First-principles data

crystal & symmetry & case & theory & remark & result & experimental value \\
\hline
TaSe4Cl6 & P-1 & - & r²SCAN+rVV10 & - & tantalum electric field gradient (Vzz) -12.7 ×10²¹ V/m²; EFG asymmetry (Ta) 0.27; Ta quadrupolar coupling constant CQ (absolute value) 977 MHz; highest nuclear quadrupole resonance frequency of tantalum 208 MHz & - \\
Zr2Pt2InSb (zirconium platinum indium antimonide) & No. 122 & - & HSE06 + spin-orbit coupling & - & intrinsic thermopower at 600 K with a scattering rate proportional to the density of states 62 μV K⁻¹; intrinsic thermopower at 900 K with a scattering rate proportional to the density of states -67 μV K⁻¹ & - \\
ZnCd3STe3 & No. 8 & - & PBEsol+D3 & - & effective mass of electrons 0.08 mₑ & - \\
intermetallic Mg7Ag2In & No. 156 & - & DFT-r2SCAN & - & minimum magnesium–silver bond distance d_min 2.69 Å; minimum magnesium–indium bond distance d_min 2.85 Å; shortest Mg–Mg distance 2.95 Å & - \\
Cu3N & Pm-3m & +2.25% biaxial strain in the (001) plane & PBEsol+D3(BJ) & - & computed Eg 0.31 eV & unstrained Cu3N (anti-ReO3, Pm-3m): optical gap 1.92 eV (UV-vis absorption) \\
MgSO4 (magnesium sulfate) & No. 63 & V_Mg, under the most favorable growth conditions for the defect & r²SCAN with HSE06 band edges & further charges may be stable & defect formation enthalpy with the Fermi energy at midgap -0.58 eV & - \\
KMgInCl4 (potassium magnesium indium chloride) & No. 11 & - & r²SCAN+rVV10 & - & distance to the convex hull 87 meV atom⁻¹; cohesive energy of the solid 3.36 eV atom⁻¹; theoretical density 2.63 g/cc & - \\
Nb6GaC4 (niobium gallium carbide) & No. 63 & - & PBEsol+DMFT at 600 K with a fixed double counting, paramagnetic & - & PM-state E_gap (DMFT) 0.0 eV; correlation-induced mass enhancement calculated with DMFT 1.10; γ_DMFT per f.u. 11.6 mJ/(mol K²); largest instantaneous local magnetic moment along one axis from DMFT 1.68 μ_B; largest long-lived local moment along one axis in paramagnetic DMFT 0.10 μ_B & - \\
2H-WSe2 & P63/mmc & +3% uniaxial strain along [11-20] & PET-OMAD-S+D3(BJ) (machine-learned potential) & - & isotropic average of the lattice thermal conductivity tensor at room temperature 39.26 W/mK; phonon thermal conductivity perpendicular to the c-axis at room temperature 56.41 W/mK; κph ∥ c at room temperature 4.952 W/mK; orientation-averaged phonon thermal conductivity at room temperature for isotopically pure material 42.82 W/mK & unstrained WSe2 (P63/mmc): thermal conductivity 2.2 W/(m K) (along c, 295 K, time-domain thermoreflectance), thermal conductivity 40 W/(m K) (in the basal plane, 295 K, time-domain thermoreflectance), thermal conductivity 2.45 W/(m K) (along c, 295 K, time-domain thermoreflectance) \\
AgC3O2N4H3 & No. 2 & - & r²SCAN+rVV10 & - & distance to the convex hull 324 meV atom⁻¹; cohesive energy of the solid 4.64 eV atom⁻¹; theoretical density 2.95 g/cc & - \\
CuSc5S8 (copper scandium sulfide) & No. 216 & 600 K & DFT-r2SCAN & - & median mean free path of heat carriers 26 nm; v_median of heat-carrying phonons 2.8 km s⁻¹; τ_median of heat-conducting phonons 8.7 ps & - \\
demicheleite-(I) (bismuth sulfoiodide) & - & - & r²SCAN+rVV10, corrected for spin-orbit coupling & - & computed Eg 1.33 eV & optical gap 1.64 eV (optical absorption) \\
YSc2AlN (yttrium scandium aluminum nitride) & No. 123 & - & DFT-r2SCAN & - & T_vis of a 10 nm film 20 %; hyperbolic spectral bandwidth Δ(ħω) 0.00 eV; absorptive part ε2 of the interband dielectric function averaged from 800 to 2500 nm 6.5 & - \\
Ca3MgMnO6 & R-3c & - & r²SCAN+U & - & Néel temperature 17 K; magnetic ordering temperature in the mean-field approximation 25 K; paramagnetic Curie temperature θp -21 K; magnon energy bandwidth 4.7 meV; maximum magnon velocity v_max 2.9 km s⁻¹; minimum spin-wave velocity 1.4 km s⁻¹ & - \\
intermetallic Ni3Cu(221) surface & No. 221 & - & DFT-r2SCAN & - & surface formation energy 2.23 J/m2 & - \\
V2CrMn & P4/mmm & - & r²SCAN + spin-orbit coupling & - & orbital moment per V atom (M ∥ c) -0.021 μ_B; local orbital moment on V for spin quantisation along the a axis -0.021 μ_B & - \\
a-In0.7Mg0.2Sn0.1O1.45 & - & - & r²SCAN+rVV10 & a learned potential made the glass & k_min(300 K) in the Cahill-Pohl model 0.92 W/mK; glass-limit thermal conductivity from Cahill's formula for T ≫ ΘD 1.0 W/mK; longitudinal wave velocity 5.14 km s⁻¹; shear wave speed 2.58 km s⁻¹ & - \\
intermetallic KMnBi & No. 129 & 300 K & r²SCAN+rVV10 & - & phonon frequency below which 50% of the heat is carried 30 cm-1; phonon frequency below which 90% of the heat is carried 71 cm-1 & - \\
RhGa5 & I4/mcm & - & DFT-r2SCAN & - & ρ(300 K) for 8 nm × 8 nm wire from r2SCAN 64.9 μΩ cm & - \\
CaAl2O4 & P21/m & interstitial Al & r²SCAN with HSE06 band edges & - & acceptor ionization energy (0/1−) 6.58 eV; transition level ε(0/1−) measured down from the CBM 0.30 eV & - \\
ScGaO3 (scandium gallium oxide) & No. 185 & - & GW (G₀W₀@r²SCAN) & - & computed Eg 5.52 eV & - \\
HfNbGaC (hafnium niobium gallium carbide) & No. 187 & - & DFT-HSE06 & - & bulk modulus B 173 GPa & - \\
half-Heusler LuNiBi & - & - & DFT-HSE06 & - & electronic part of the relative permittivity (εel) 18.7; RI 4.32; n_max − n_min 0.000; sub-bandgap reflectance 0.390; electronic polarizability volume 13.1 Å³ per formula unit & - \\
SrSb2B4O12 & No. 15 & - & DFT-r2SCAN & - & me* along b 0.59 mₑ; me* (15° from [001]) 0.60 mₑ; electron effective mass m* along a direction tilted 15° from the reciprocal axis a* 0.83 mₑ & - \\